Experiment gives MoB (I41/amd) a bulk modulus of 311 GPa (powder, angle-dispersive X-ray diffraction in a diamond anvil cell). r2SCAN, Reuss's bound at 300 K gives MoB (space group I41/amd) a r2SCAN-calculated K_Reuss at 300 K of 314 GPa.